DFT results

α-Cr2O3(01-12)/hexagonal GaN(11-20); r2SCAN+rVV10 with HSE06 band edges; valence offset (film less substrate): -0.51 eV; conduction offset (film less substrate): 0.83 eV
Hg4SeTe3 (No. 6), using the Cd4SeTe3 cell parameters; r2SCAN; mean distance to the nearest neighbour: 2.749 Å; mean distance from the Hg site to its 4 nearest neighbours: 2.796 Å
C10H16ClCuN4S2 (No. 15); r2SCAN+rVV10; electron mass (at 3° from [10−1]): 1.0 m_e; electron mass (along b): 7.2 m_e; electron mass (at 25° from the normal to the bc plane): 10 m_e
Fe3GaGe2 (No. 191); PBEsol; volume: 14 Å³ per atom
BiTiSe2 (No. 13); r2SCAN; quadrupole coupling size (Ti): 18.5 MHz; highest NQR line (Ti): 3.97 MHz; field gradient Vzz (Se): 11.2 ×10²¹ V/m²; field gradient's asymmetry (Se): 0.04
CsSrF3 (No. 221); r2SCAN; nearest neighbours (Sr–F): 2.38 Å; nearest neighbours (Cs–F): 3.37 Å
LuTaAs2 (P63/mmc); SevenNet-0 (machine-learned potential); volume: 20 Å³ per atom
Cu2Mn2O7 (No. 15); r2SCAN+U; largest spin moment within a sphere: 1.43 μB; best other order less best altermagnet: -25 meV per magnetic atom
γ-LiAlO2; BLYP; volume: 11 Å³ per atom [measured: volume 10.43 Å³/atom (345 K, diffraction)]
NbMnP (No. 189); r2SCAN; reflectance (450 nm): 52 %; reflectance (550 nm): 54 %; reflectance (633 nm): 57 %; reflectance (650 nm): 57 %
YbSe2 (No. 129); r2SCAN; reflectance (450 nm): 32 %; reflectance (550 nm): 57 %; reflectance (633 nm): 62 %; reflectance (650 nm): 63 %
CsO3Cl (R3m); SCAN; volume: 19 Å³ per atom [measured: volume 19.67 Å³/atom (298 K, diffraction)]
fcc Au(111) contact to monoclinic Bi2Se3O10(110); r2SCAN+rVV10 with HSE06 band edges (remark: this method failed a lab check: a barrier's change between two metals on one substrate); hole barrier: 3.00 eV
Ni on ZnO(0001); r2SCAN with HSE06 band edges (remark: this method failed its lab check); electron barrier: 0.77 eV; hole barrier: 1.73 eV [measured: Ni on ZnO: Schottky barrier for electrons 0.613 eV (MSM photodetector contact)]
LaCu2Au4 (No. 63); r2SCAN; net magnetic moment: 0.0 μB per atom
SrSc2F8 (C2/m), interstitial Sc; r2SCAN with HSE06 band edges; emission width at 300 K (hole capture at charge +2): 0.86 eV
Li2C5O5·2H2O (No. 15); r2SCAN+rVV10; elastic constant (C11): 72.5 GPa; elastic constant (C12): 37.0 GPa; elastic constant (C13): 16.5 GPa; elastic constant (C22): 109 GPa; elastic constant (C23): 16.3 GPa; elastic constant (C33): 28.9 GPa
a-(ZnO)0.814(In2O3)0.13(WO3)0.056; r2SCAN+rVV10 (remark: a learned potential made the glass); density: 6.048 g/cm³; Young's modulus: 89.135 GPa; mean coordination of the cations: 4.521; mean bond length: 2.023 Å; formation energy: -1.656 eV/atom
CrB3 (No. 166); LAK; formation energy: -0.1 eV per atom
Ca2Ni7GaP3 (No. 119); r2SCAN; permittivity at 633 nm (ε1): -4.3; permittivity at 633 nm (ε2): 15
Na3ErCl6 (No. 14); r2SCAN+rVV10 (remark: 4f levels left out); energy above hull: 0.0 meV/atom; density: 3.11 g/cm³
Zr4Si2CN (No. 164); r2SCAN; volume: 16 Å³ per atom
Sr3Cu2Ge4 (C2/m); r2SCAN; reflectance (450 nm): 40 %; reflectance (550 nm): 43 %; reflectance (633 nm): 40 %; reflectance (650 nm): 38 %
BaZnGa (No. 62); r2SCAN; volume: 26 Å³ per atom
K2InCl5 (C2), on the lattice of K2InBr5; PBEsol (remark: without LO-TO splitting); highest zone-center phonon frequency: 282 cm⁻¹
AgScMnCl6 (No. 149), using the KScMnCl6 cell parameters; PBEsol (remark: without LO-TO splitting); highest zone-center phonon frequency: 279 cm⁻¹
MgGa3Sn (Pmmn); r2SCAN; mean Bader basin volume (Mg): 7.6 Å³; mean Bader basin volume (Ga): 22.8 Å³; mean Bader basin volume (Sn): 28.8 Å³
Sr3MgCoO6 (C2/c); r2SCAN+U and HSE06; electronic permittivity: 4.24; ionic permittivity: 7.86; refractive index: 2.06; birefringence: 0.045; reflectance below the gap: 0.120; electronic polarisability: 17.5 Å³ per formula unit
PbCdMnF6 (P-31c); r2SCAN+U; volume: 16 Å³ per atom
ScAsO3 (No. 160); r2SCAN; gap slope with pressure: -11.7 meV/GPa; calculated gap slope with log volume: 0.99 eV; calculated least direct gap slope with log volume: -0.19 eV; hydrostatic bulk modulus: 84.6 GPa
Rb2Pt3S4 (Fmmm), at 300 K; r2SCAN+rVV10; median free path (heat carriers): 12 nm; median speed (heat carriers): 1.5 km/s; median lifetime (heat carriers): 8.3 ps
CdTeO3 (Pbca), (001) surface; r2SCAN+rVV10; surface energy: 0.6 J/m²